{"compound": "Gd3ONSe2", "space_group": "C2/m, No. 12", "method": "r²SCAN", "ΔEf [eV per atom]": -2.5}
{"compound": "CsPdCl3", "space_group": "Pm-3m, No. 221", "method": "r²SCAN+rVV10", "electron effective mass m* [m₀]": 0.55}
{"compound": "Ti9C2N4", "space_group": "P-3c1, No. 165", "method": "r²SCAN", "resistivity–mean free path product along the worst axis [×10⁻¹⁶ Ω m²]": 17.4}
{"compound": "Fe6Ni2N", "space_group": "P4/mmm", "system": "double counting: fixed, bands: r2scan, kelvin: 600", "method": "r²SCAN+DMFT at 600 K with a fixed double counting", "magnetic-ion contribution to the states at the poorer edge of the DMFT gap (0 if there is no gap or a wide band sets it) [%]": 0.00, "DMFT average long-lived local moment per Fe atom [Bohr magnetons]": 1.82}
{"compound": "MgZrZn10", "space_group": "Pmmm", "method": "r²SCAN", "electric field gradient (EFG) Vzz at magnesium nuclei [×10²¹ V/m²]": 1.10, "EFG asymmetry (Mg)": 0.21, "magnitude of CQ(Mg) [MHz]": 5.32, "frequency of the uppermost Mg NQR line [MHz]": 1.58, "electric field gradient (EFG) Vzz at zirconium nuclei [×10²¹ V/m²]": 3.19, "EFG asymmetry (Zr)": 0.35}
{"compound": "CuInSn", "space_group": "F-43m, No. 216", "method": "r²SCAN", "bulk modulus B [GPa]": 73}
{"compound": "ScGaSn", "space_group": "Cmcm, No. 63", "method": "r²SCAN", "number of electrons in occupied 5s states per Sn atom": 1.4, "occupied Sn 5s band center relative to the Fermi level [eV]": -7.34, "number of electrons in occupied 5p states per Sn atom": 2.8, "occupied Sn 5p band center relative to the Fermi level [eV]": -2.86}
{"compound": "Ba2YInSe5", "space_group": "Cmc21, No. 36", "system": "n-type carriers", "method": "r²SCAN + spin-orbit coupling", "thermopower at 300 K for a doping level of 1e+18 cm⁻³ [μV K⁻¹]": -331, "thermopower at 300 K for a doping level of 1e+19 cm⁻³ [μV K⁻¹]": -152, "thermopower at 300 K for a doping level of 1e+20 cm⁻³ [μV K⁻¹]": -53}
{"compound": "a-Ba0.8Ti0.2O1.2/4H-SiC stack", "method": "r²SCAN with hybrid band edges", "remark": "a learned potential made the glass; this method failed a lab check: barrier for electrons", "electron barrier height [eV]": 0.366}
{"compound": "fcc Ar", "method": "DD-r²SCANH", "calculated Eg^dir [eV]": 14.49, "lab value": "band gap = 14.16 eV (solid)"}
{"compound": "SrZnNi(PO4)2", "space_group": "P-1, No. 2", "method": "r²SCAN+U", "mh* (9° from b) [m₀]": 6.4, "hole effective mass at 34° from the c axis [m₀]": 19, "hole effective mass mh* at 18° from the (100) normal [m₀]": 34}
{"compound": "D022 VNi3", "space_group": "I4/mmm, No. 139", "method": "OFR2", "atomic volume [A^3/atom]": 11, "lab value": "volume = 11.14 Å³/atom (diffraction)"}
{"compound": "ZnS", "space_group": "P3m1, No. 156", "method": "r²SCAN shifted to the HSE06 gap", "direct absorption onset at α = 1 μm⁻¹ [eV]": 3.43, "calculated absorption threshold measured from the band-gap energy [eV]": 0.03, "direct absorption onset at α = 10 μm⁻¹ [eV]": 4.66, "direct absorption coefficient at 589 nm [per μm]": 0.00, "maximum theoretical PV efficiency for a 0.5-micrometer-thick absorber (direct absorption only) [%]": 1.5}
{"compound": "CsCu2AtCl2", "space_group": "P21/m, No. 11", "method": "r²SCAN+rVV10", "energy separation between the two highest valence bands [eV]": 0.00}
{"compound": "BaCuSbTe3", "space_group": "P21/m", "method": "r²SCAN+rVV10", "calculated minimum vertical gap between the valence and conduction bands [eV]": 0.62, "bandgap calculated with spin–orbit coupling (SOC) [eV]": 0.41}
{"compound": "RbCd4P2Bi", "space_group": "R-3m, No. 166", "method": "MACE-MPA-0 (machine-learned potential)", "bulk modulus B [GPa]": 33}
{"compound": "Sr2Rh3Ir2B4", "space_group": "Fmmm, No. 69", "method": "r²SCAN", "real permittivity ε′ at 633 nm": 6.0, "imaginary permittivity ε″ at 633 nm": 19}
{"compound": "Li8TaNb7O24(10-11) surface", "space_group": "R3, No. 146", "method": "r²SCAN", "γ_surf [J m⁻²]": 0.9}
{"compound": "NiBi2F8", "system": "ultrathin sheet", "method": "HISS", "E_vac − E_CBM [eV]": 3.8}
{"compound": "MgCdY6Al4", "space_group": "P4/mmm, No. 123", "system": "2/2 superlattice", "method": "HISS", "density of states within about 0.4 eV of the Fermi energy [states/eV per atom]": 0.395}
{"compound": "Zr4O5N2", "space_group": "P1, No. 1", "method": "r²SCAN", "net magnetic moment μ [Bohr magnetons per atom]": 0.0}
{"compound": "SrC2", "space_group": "C2/m", "method": "r²SCAN", "lowest optical-branch frequency at the BZ center (negative for an imaginary mode) [cm⁻¹]": 63.27, "⟨ε∞⟩": 3.358, "long-wavelength index of refraction (isotropic average)": 1.833}
{"compound": "Fe2Pd3Pt3", "space_group": "Pmmm, No. 47", "method": "r²SCAN", "electric field gradient (EFG) Vzz at iron nuclei [×10²¹ V/m²]": 1.57, "EFG asymmetry (Fe)": 0.66}
{"compound": "TiV4Mo3", "space_group": "P4/mmm", "method": "r²SCAN", "closest V–Mo contact distance [angstrom]": 2.64, "closest Ti–V contact distance [angstrom]": 2.69}
{"compound": "La2Au7Al12", "space_group": "P-3, No. 147", "method": "r²SCAN", "ΔEf [eV per atom]": -0.6}
{"compound": "Sc2Co5GaSi2", "space_group": "P4/mbm, No. 127", "method": "r²SCAN", "atomic volume [A^3/atom]": 13}
{"compound": "MoSi2C3", "space_group": "Imm2", "method": "SevenNet-0 (machine-learned potential)", "lowest optical-branch frequency at the BZ center (negative for an imaginary mode) [cm⁻¹]": 139.4}
{"compound": "Sr5La", "space_group": "Amm2, No. 38", "method": "r²SCAN", "E_coh per atom [eV per atom]": 2.09, "ρ_calc [g cm⁻³]": 3.02}
{"compound": "Mg3Cu2In", "space_group": "P4/mmm, No. 123", "system": "+1.5% biaxial strain in (001), no Poisson relaxation", "method": "GGA-PBEsol", "remark": "doubtful: the k-mesh, or the interpolation on it, may be too coarse; without LO-TO splitting", "highest Γ-point phonon frequency [cm⁻¹]": 258}
{"compound": "Ca5MnSe6", "space_group": "C2/m, No. 12", "method": "r²SCAN+rVV10", "rms atomic displacement of calcium per Cartesian direction at 298 K [angstrom]": 0.096, "rms atomic displacement of manganese per Cartesian direction at 298 K [angstrom]": 0.128, "rms atomic displacement of selenium per Cartesian direction at 298 K [angstrom]": 0.092}
{"compound": "BaIn3Sn2", "space_group": "C2/m, No. 12", "method": "r²SCAN", "number of electrons in occupied 5s states per Sn atom": 1.4, "occupied Sn 5s band center relative to the Fermi level [eV]": -7.38, "number of electrons in occupied 5p states per Sn atom": 3.0, "occupied Sn 5p band center relative to the Fermi level [eV]": -2.68}
{"compound": "ZrGeTe3Se", "space_group": "Cmc21, No. 36", "method": "r²SCAN+rVV10", "layer exfoliation energy [meV/Å²]": 19.9, "E_exfol/atom [meV atom⁻¹]": 69, "single-layer ionization energy (IE) [eV]": 5.07}